Simulation summary

r2SCAN meta-GGA gives Y₅ScN₆ in C2/m a one-dimensional r.m.s. amplitude of vibration of yttrium atoms at 298 K of 0.058 Å, a one-dimensional r.m.s. amplitude of vibration of scandium atoms at 298 K of 0.075 Å and a one-dimensional r.m.s. amplitude of vibration of nitrogen atoms at 298 K of 0.072 Å.
r2SCAN meta-GGA gives Rb₂PaWO₆ in Fm-3m a volume-normalized absorption cross section of a small nanosphere in water (400–700 nm) of 2.9 μm²/μm³ and a volume-normalized absorption cross section of a small nanosphere in water (700–1350 nm) of 11 μm²/μm³.
r2SCAN with HSE06 band edges gives a Si vacancy (V_Si) in BeZnSi₂P₄ in I-4 (Wyckoff site 2b, x = 0, y = 0, z = 0.5, growth conditions minimizing the defect formation energy) (remark: further charges may be stable) a formation energy in the -4 charge state with the Fermi level at the valence band maximum of 10.56 eV.
r2SCAN+rVV10 gives Na2SrUTe4 in I-4m2 a ΔE_hull of 48 meV atom⁻¹, a cohesive energy of the solid of 3.83 eV atom⁻¹, a theoretical density of 5.52 g cm⁻³ and an energy of formation including the spin-orbit interaction of -1.299 eV atom⁻¹.
r2SCAN meta-GGA gives La₂O₃ in Pnma (under biaxial strain of -0.5% in the (100) plane) a hole conductivity effective mass (directional harmonic mean) of 2.374 m₀, a strain energy per atom of 0.606 meV atom⁻¹ and a mean in-plane stress (negative in compression) of -1.016 GPa.
PET-OMat-S (machine-learned potential) predicts that Cs2PtF6 in Fm-3m has a V/N of 22.0 A^3/atom.
HSE06 hybrid DFT gives Ti₄AlN₂O in Amm2 a N(E) within ~0.4 eV of EF of 0.367 states/eV per atom.
RPA+ on HSE06's orbitals gives migration of the Zn interstitial in Ge (charge state +2) (remark: The program warned of gap_may_close) an energy barrier for migration in three dimensions of 0.24 eV.
r2SCAN meta-GGA gives CaMg₂Pt₂ in P4/mbm a resistivity–mean free path product along the worst axis of 21.0 ×10⁻¹⁶ Ω m².
r2SCAN meta-GGA predicts that Ca₂NiPtSn₄ in Amm2 has a resistivity–mean free path product along the worst axis of 21.8 ×10⁻¹⁶ Ω m².
r2SCAN meta-GGA gives CrBiTe₂ in R-3m (pressure: 3 GPa) a magnetic moment of 0.00 Bohr magnetons per atom.
PET-OMat-S (machine-learned potential) predicts that La₂RhSe in R-3m has a bulk modulus of 62 GPa.
r2SCAN+rVV10 predicts that Imma BaAg2(011) on Im-3m W(100), fit 3 has a separation work of 2.26 J m⁻², a shortest nearest-neighbor distance across the interface of 2.77 Å and a ΔΦ (BaAg₂ relative to W) of -2.05 eV.
r2SCAN meta-GGA predicts that Ca4PdO6 in R-3c (at 300 K) has a lattice thermal conductivity (κl) along [100] of 3.4 W/(m·K), a b-direction phonon thermal conductivity kph of 3.4 W/(m·K) and a lattice thermal conductivity along the c axis of 5.4 W/(m·K).
PET-MAD-S 1.6 (machine-learned potential) gives Ca₂HfZrSbP₃ in Pm a softest optical mode frequency at q = 0 (negative if unstable) of 69.28 cm^-1.
r2SCAN meta-GGA predicts that TiRh₅Zn₂ in I4/mmm has a titanium electric field gradient (Vzz) of -0.40 ×10²¹ V/m², a ηQ(Ti) of 0.00, a Ti quadrupolar coupling magnitude of 2.42 MHz, a highest ν_NQR(Ti) of 0.518 MHz, a zinc electric field gradient (Vzz) of -0.84 ×10²¹ V/m² and a ηQ(Zn) of 0.00.
r2SCAN+rVV10 predicts that C₃H₆BiI₂NS₂ in C2/c has a V/N of 17.8 A^3/atom. When C3H6BiI2NS2 (C2/c) is measured, the volume is 17.77 Å³/atom (100 K, diffraction).
r2SCAN meta-GGA gives Ru₂CuAl₄ in I4/mmm a bulk modulus of 143 GPa.
r2SCAN meta-GGA gives Li₃Au₃In₂ in R3m a ⟨q_Bader⟩(Li) of 0.87 e, a ⟨q_Bader⟩(Au) of -1.11 e and a ⟨q_Bader⟩(In) of 0.37 e.
PET-MAD-S 1.6 (machine-learned potential) predicts that BaCaCu₂Zn₂ in P-3m1 has a softest optical mode frequency at q = 0 (negative if unstable) of 63.13 cm^-1.
an optimally tuned hybrid with spin-orbit coupling predicts that eulytite-type Bi₄Ge₃O₁₂ (r²SCAN-relaxed geometry) has a calculated smallest direct band-gap energy Eg,dir of 5.17 eV. Measurements on it find a band gap of 4.1 eV (eulytite, 298 K, approximate value).
r2SCAN meta-GGA gives FeCo₂ in Cmcm an occupation n_3d per Fe atom of 6.7, a Fe 3d-band center vs. EF (occupied states) of -3.21 eV, an occupation n_3d per Co atom of 7.7 and a Co 3d-band center vs. EF (occupied states) of -3.19 eV.
DFT (PBEsol) gives CrAu₂ in Pnma (remark: not the ground state) a softest optical mode frequency at q = 0 (negative if unstable) of 50.34 cm^-1.
r2SCAN meta-GGA gives CoNi2AgN in P4/mmm a cobalt electric field gradient (Vzz) of -7.01 ×10²¹ V/m², a ηQ(Co) of 0.00, a Co quadrupolar coupling magnitude of 71.1 MHz, a highest ν_NQR(Co) of 15.2 MHz, a nickel electric field gradient (Vzz) of 3.63 ×10²¹ V/m² and a ηQ(Ni) of 0.84.